Simulation summary

[N12-SX] Sr3SiO [Imma]: calculated E_g^dir = 0.520 eV [lab value: Sr3SiO (Pnma): optical gap 0.84 eV (from a Tauc plot for a direct gap, at room temperature, by diffuse reflectance, on a pressed powder)]
[DFT-PBEsol] Li2GeSe3 [Cc]: calculated E_g^dir = 1.692 eV